Q: What does r2SCAN+rVV10 give for BNO10Pb6 (Pmmn, #59)?
A: The electrons per atom (filled shells, Pb 6s) is 1.7, the band centre from the valence band top (filled shells, Pb 6s) is -5.71 eV, the electrons per atom (filled shells, Pb 6p) is 1.1, the band centre from the valence band top (filled shells, Pb 6p) is -2.60 eV, the electrons per atom (filled shells, B 2p) is 1.1 and the band centre from the valence band top (filled shells, B 2p) is -4.37 eV.

Task: estimate the r2SCAN+rVV10 result for C26H32N2O13 (C2, #5).
Answer: nearest neighbours (H–O) 0.98 Å, nearest neighbours (H–N) 1.02 Å, nearest neighbours (C–H) 1.08 Å, nearest neighbours (C–O) 1.21 Å and nearest neighbours (C–C) 1.38 Å

Q: What does r2SCAN give for NbO8TlV2 (Pbcm, #57)?
A: The density is 4.76 g/cm³, the energy above competing phases is 49 meV/atom and the cohesive energy is 5.81 eV/atom.

Task: estimate the r2SCAN result for Y2Be2GeO7 (P-421m) (at 300 K).
Answer: lattice thermal conductivity 5.3 W/(m K), isotopically pure lattice thermal conductivity 5.3 W/(m K), lattice thermal conductivity in 100 nm grains 3.4 W/(m K), lattice thermal diffusivity 2.0 mm²/s, isochoric heat capacity 2.59 MJ/(m³ K) and heat capacity weighted anharmonic linewidth percent of frequency 2.1

Q: What does MS-B86bl give for IrNb5 (Cmmm, #65)?
A: The volume is 17.0 Å³/atom.

Task: estimate the LDA result for AsBaO6Sb (P312, #149) (under an applied pressure of 8 GPa).
Answer: lowest optical phonon at the zone centre (negative if imaginary) 118.3 cm⁻¹

Task: estimate the r2SCAN result for τ-B6Ni21Ta2.
Answer: volume 9.8 Å³/atom

Task: estimate the r2SCAN+U result for In2MnO6Tl (P1, #1).
Answer: sizes of spin moments (with spin-orbit coupling, Mn) 3.38 μB

Q: What does r2SCAN+rVV10 with HSE06 band edges give for a F-on-Te substitution in CdMgTe2 (P-4m2, #115) (defect formation energy minimized over growth conditions)?
A: The formation energy with Fermi level at valence band top (charge +1) is 0.45 eV and the formation energy with Fermi level at valence band top (charge -1) is 3.45 eV.

Task: estimate the PBEsol result for Cu2Ge4HfTi (P4mm, #99) (at the lattice parameters of TiTaCu2Ge4).
Answer: density of states within about 0.2 eV of the Fermi level 0.436 states/eV per atom

Task: estimate the r2SCAN+rVV10 result for FeTe (Cmme, #67).
Answer: volume 25.1 Å³/atom
In experiments on FeTe (P63/mmc), the volume is 17.67 Å³/atom (diffraction).

Q: What does r2SCAN give for V5MoFe4 (P4/mmm)?
A: The states at the Fermi level per eV per atom of its element (V 3d) is 0.76, the states at the Fermi level per eV per atom of its element (Mo 4d) is 0.28 and the states at the Fermi level per eV per atom of its element (Fe 3d) is 0.41.

Q: What does r2SCAN give for Ba2H7O7Tl (C2/c, #15)?
A: The gap slope with pressure is 37.9 meV/GPa, the computed gap slope with log volume is -1.66 eV, the computed least direct gap slope with log volume is -1.78 eV and the hydrostatic bulk modulus is 43.8 GPa.

Q: What does r2SCAN give for Cu15Mn2Y2 (R-3m, #166)?
A: The net magnetic moment is 0.00 μB/atom.

Q: What does PBEsol give for Al2CoFe5V4 (I4/mmm, #139)?
A: The volume is 11.4 Å³/atom.

Q: What does r2SCAN with HSE06 band edges give for a Zr-on-Y substitution in M'-type O4TaY?
A: The zero phonon line (hole capture at charge 0) is 4.77 eV, the relaxation energy (hole capture at charge 0) is 0.82 eV, the mean phonon energy (hole capture at charge 0) is 80 meV, the lower bound on the Huang Rhys factor (hole capture at charge 0) is 10.2, the classical barrier to nonradiative capture (hole capture at charge 0) is 4.78 eV and the emission peak if radiative (hole capture at charge 0) is 3.95 eV.

Task: estimate the GW (G₀W₀@r2SCAN) result for CaTa4O11 (P6322).
Answer: computed band gap 5.47 eV
As measured, CaTa4O11 (P6322) has a band gap of 4.4 eV (powder).

Task: estimate the HSE06 result for holes trapped by the film itself in amorphous germanium-arsenic-selenium (20 at.% Ge, 30 at.% As and 50 at.% Se) (mean of the individual site values) (remark: this method missed its lab check; a learned potential made the glass).
Answer: vertical level above valence band (charge +1 to 0) 0.76 eV and vertical level below conduction band (charge +1 to 0) 0.94 eV

Task: estimate the r2SCAN result for CoHf3Te (P2_1/m, #11).
Answer: permittivity at 633 nm (ε1) 4.9 and permittivity at 633 nm (ε2) 20

Q: What does r2SCAN+rVV10 give for the Mössbauer hyperfine parameters of 121Sb in Ca4NSbTe (Cmcm, #63)?
A: The isomer shift against InSb (Sb) is 1.79 mm/s, the quadrupole coupling (Sb) is 2.52 mm/s, the field gradient Vzz (Sb) is -5.74 ×10²¹ V/m² and the field gradient's asymmetry (Sb) is 0.20.

Q: What does HSE06 give for Na2HoSbS4 (P2/m) (remark: 4f levels left out)?
A: The computed least direct gap is 2.28 eV, the computed band gap with spin-orbit coupling is 2.04 eV and the computed least direct gap with spin-orbit coupling is 2.23 eV.

Q: What does r2SCAN give for LiAg3Cl6 (Cmmm)?
A: The electrons per atom (filled shells, Ag 4d) is 9.6, the band centre from the Fermi level (filled shells, Ag 4d) is -3.10 eV, the electrons per atom (filled shells, Cl 3p) is 5.5 and the band centre from the Fermi level (filled shells, Cl 3p) is -2.70 eV.

Q: What does strained cells' levels (r2SCAN, without spin-orbit coupling) give for AgTe2Tl3 (P2_1/c, #14)?
A: The electrons' deformation potential is 1.4 eV.

Task: estimate the r2SCAN result for NbTi4Zn3 (Pmmm, #47).
Answer: formation energy -0.17 eV/atom